Computed values

| formula | symmetry | case | experiment | functional | volume [Å³/atom] |
|---|---|---|---|---|---|
| Rb4Pb3Sn | P-43n | - | - | r2SCAN+rVV10 | 44.1 |
| CuAu-type BiNa | - | - | - | r²SCAN | 28.2 |
| MoP (molybdenum phosphide) | P-6m2 | - | volume = 14.35 Å³/atom (diffraction) | LDA | 14.0 |
| LiISe3 | P63 | - | - | PBEsol+D3 | 34.5 |
| YSeH | P-6m2 | - | - | r²SCAN | 16.7 |
| Bi2O2Se | I4/mmm | biaxially strained by +0.75% in the (001) plane | unstrained Bi2O2Se (I4/mmm): volume = 18.49 Å³/atom (diffraction) | GGA-PBEsol | 18.4 |
| zinc-blende GaP | F-43m | - | volume = 20.24 Å³/atom (diffraction) | GGA-PBE | 21.0 |
| CsLiF2 (cesium lithium fluoride) | C2/c | - | volume = 17.88 Å³/atom (diffraction) | r²SCAN | 17.7 |